crystal; functional; computed band gap [eV]; observed
smirnite (Bi₂O₂(TeO₃)); HSE; 3.14; band gap 3.21 eV